Simulation summary

CaPtAuSb2 (P2_1/m, no. 11) by r2SCAN → shortest Pt–Sb bond length 2.60 Å, shortest Au–Sb bond length 2.79 Å, shortest Ca–Au bond length 3.20 Å
ordered In0.25Ga0.75As0.125Sb0.875 (Cm, no. 8), neutral V_Ga center (site 5 of 6), 48-atom cell by r2SCAN → mean radial shift ⟨Δr⟩ of the defect's first neighbours (negative if inward) -0.216 Å, maximum change in position of a host atom 0.257 Å
D022 VAl3 by HSE06 → enthalpy of formation -0.36 eV atom⁻¹; vs experimental value: formation enthalpy -0.288 eV per atom (at 298 K, by calorimetry)
PdF4(100)/SnO2(101) interface, fit 2 by r²SCAN+rVV10 → shortest interatomic distance across the interface 1.89 Å
ordered BaMg0.5Zn0.5Ag3 (C2/m, no. 12) by r2SCAN → ε_2 at 3 eV excluding the intraband (Drude) term 3.5, ε_2 at 5 eV excluding the intraband (Drude) term 4.1
AlOCl on PdS2 by r²SCAN+rVV10 with HSE06 band edges (remark: this method failed a lab check: barrier for holes) → valence-band offset (bottom layer minus the top layer) 2.72 eV
NaCa2LaO4 (P2/m, no. 10) by r2SCAN → distance to the convex hull 51 meV atom⁻¹, cohesive energy 5.57 eV atom⁻¹, crystallographic density D_x 4.32 g/cm^3
GeSCl (Cm, no. 8) by r²SCAN+rVV10 → b-axis electron effective mass 0.18 mₑ, effective mass of electrons at an angle of 2° to [101] 2.4 mₑ, electron effective mass m_e* at 26° from c 5.5 mₑ
Mn3Co (P-6m2, no. 187) by MACE-MPA-0 (machine-learned potential) → G_Hill 86.41 GPa, E_Hill 227.3 GPa, C11 327.4 GPa, C12 164.3 GPa, C13 106.6 GPa, C33 437.3 GPa
CsTmMnCl6 (P312, no. 149) by r²SCAN+U+rVV10 → total magnetization excluding 4f moments 5 μB per formula unit, magnetization excluding 4f moments 0.20 T
MgY2Zn2Cd2 (P-1, no. 2), P-1 order with 43% unlike pairs by PBEsol → electronic density of states near the Fermi level (within about 0.4 eV) 0.614 states/eV per atom, relative energy vs. C2/m ordering 17.73 meV atom⁻¹
Mg2Zr2Al (I4/mmm, no. 139) by HSE12 → theoretical band gap E_g 0.00 eV